{"compound": "HfTaW", "space_group": "Imma", "method": "r²SCAN", "ρ × λ (worst axis) [×10⁻¹⁶ Ω m²]": 10.9}
{"compound": "Mg6ZnGa2", "space_group": "C2/m", "method": "r²SCAN", "main component V_zz of the EFG tensor at Zn [×10²¹ V/m²]": -2.07, "EFG asymmetry (Zn)": 0.55, "absolute value of the nuclear quadrupole coupling constant of zinc [MHz]": 6.11, "highest Zn NQR frequency [MHz]": 1.74, "main component V_zz of the EFG tensor at Ga [×10²¹ V/m²]": -0.66, "EFG asymmetry (Ga)": 0.49}
{"compound": "AgMgSn2Se4", "space_group": "P2/m", "method": "r²SCAN", "absorptive part of the interband relative permittivity at 3 eV": 13, "absorptive part of the interband relative permittivity at 5 eV": 8.7}
{"compound": "Ba2Zn5Al3", "space_group": "P-4m2", "method": "r²SCAN", "absorptive part of the interband relative permittivity at 0.5 eV": 78, "absorptive part of the interband relative permittivity at 0.75 eV": 41, "absorptive part of the interband relative permittivity at 1 eV": 27, "absorptive part of the interband relative permittivity at 1.25 eV": 22, "absorptive part of the interband relative permittivity at 1.5 eV": 22, "absorptive part of the interband relative permittivity at 2 eV": 22}
{"compound": "Ta2O3(TeO3)2", "space_group": "P21/c", "system": "Te self-interstitial", "method": "r²SCAN with HSE06 band edges", "remark": "further charges may be stable", "(+6/+4) CTL above the VBM [eV]": 1.18, "(+6/+4) CTL below the CBM [eV]": 3.50, "(+4/+2) CTL above the VBM [eV]": 2.49, "(+4/+2) CTL below the CBM [eV]": 2.19, "(+2/0) CTL above the VBM [eV]": 2.82, "(+2/0) CTL below the CBM [eV]": 1.85}
{"compound": "Rb2AgBaCl5", "space_group": "Cmc21", "method": "r²SCAN+rVV10", "E_f [eV/atom]": -2.13}
{"compound": "SrCaMgPSb", "space_group": "Cmc21", "method": "PBEsol", "bulk modulus B_0 [GPa]": 42}
{"compound": "trigonal NaLiSO4", "method": "r²SCAN shifted to the HSE06 gap", "long-wavelength refractive index": 1.53, "optical permittivity ε_opt": 2.33, "589 nm refractive index": 1.54, "long-wavelength birefringence": 0.004, "birefringence (λ = 589 nm)": 0.004, "Abbe number (ν_d)": 87, "lab value": "refractive index = 1.495 (powder, at 589 nm, along c, grain immersion in white light)"}
{"compound": "LaMn4Am3O12", "space_group": "Pm", "method": "HSE06", "max abs(m) in Am atomic spheres [μB]": 5.43, "max abs(m) in Mn atomic spheres [μB]": 3.33}
{"compound": "corundum-type Mg4Ta2O9", "space_group": "P-3c1", "system": "with r2SCAN cell and atomic positions", "method": "DD-RSH-CAM with spin-orbit coupling", "calculated lowest direct bandgap [eV]": 7.63}
{"compound": "Ag2Ga2Se3S", "space_group": "C2", "system": "N atom occupying a Se lattice site, direct coordinates 0.24 0.24 0.27, Wyckoff symbol 4c", "method": "r²SCAN with HSE06 band edges", "(0/-1) CTL above the VBM [eV]": 0.03, "(0/-1) CTL below the CBM [eV]": 1.62}
{"compound": "Zr3O2", "system": "(10-11) film, about 12 Å thick", "method": "HSE06", "calculated E_g [eV]": 0.00}
{"compound": "Ba2TiPbO6", "space_group": "P4/mmm", "method": "r²SCAN", "atomic volume [Å^3/atom]": 14.3}
{"compound": "Ba2MnO3", "space_group": "C2/c", "system": "at a temperature of 300 K", "method": "r²SCAN+U", "lattice thermal conductivity (κ_l) along [100] [W/m-K]": 1.7, "lattice contribution to the b-axis thermal conductivity [W/m-K]": 1.9, "lattice part of the thermal conductivity along c [W/m-K]": 2.1}
{"compound": "tetragonal GeO2(100)/rhombohedral Sb2Te2Se(0001) heterojunction", "method": "r²SCAN+rVV10 with HSE06 band edges", "ΔE_v (GeO2 relative to Sb2Te2Se) [eV]": -4.00, "ΔE_c (GeO2 relative to Sb2Te2Se) [eV]": -0.455}
{"compound": "TlAg2MoCl8", "space_group": "P-1", "method": "r²SCAN+U+rVV10", "Néel temperature [K]": 9.2, "MFA critical temperature T_c [K]": 14, "paramagnetic Curie–Weiss temperature [K]": -11, "energy span of the magnon dispersion [meV]": 2.7, "maximum magnon velocity v_max [km s⁻¹]": 1.8, "smallest spin wave velocity [km s⁻¹]": 0.65}
{"compound": "Ag2PtF6", "space_group": "R-3", "method": "r²SCAN+rVV10", "15 component of the elastic stiffness tensor in Voigt notation [GPa]": 8.7}
{"compound": "KFePaO5", "space_group": "C2/c", "method": "r²SCAN+U", "net spin moment [μ_B/atom]": 0.00}
{"compound": "AgAlTe2", "space_group": "Pna21", "method": "r²SCAN", "reciprocal of the direction-averaged inverse hole effective mass [m₀]": 0.372}
{"compound": "Pd3PtBi4", "space_group": "Cm", "method": "r²SCAN", "Fermi-level DOS projected onto Pd 4d orbitals (per eV per Pd atom)": 0.24, "Fermi-level DOS projected onto Pt 5d orbitals (per eV per Pt atom)": 0.30, "Fermi-level DOS projected onto Bi 6s orbitals (per eV per Bi atom)": 0.051, "Fermi-level DOS projected onto Bi 6p orbitals (per eV per Bi atom)": 0.45}
{"compound": "K3PbMn2F9", "space_group": "P-3m1", "method": "HSE06", "max abs(m) in Mn atomic spheres [μB]": 4.21}
{"compound": "Ga2Se5", "space_group": "I4/m", "method": "HSE06+D3", "E_f [eV/atom]": -0.46}
{"compound": "glassy ZrO2–La2O3–TeO2 (37.4 mol% ZrO2, 7 mol% La2O3, 55.6 mol% TeO2)", "method": "r²SCAN+rVV10", "remark": "a learned potential made the glass", "electronic contribution to the dielectric constant": 4.34, "static dielectric constant ε_0": 19.7}
{"compound": "ZnMn2Te4", "space_group": "Fd-3m", "method": "r²SCAN+rVV10", "magnetisation μ_0M [T]": 0.50, "spin polarization at the Fermi level [%]": 99}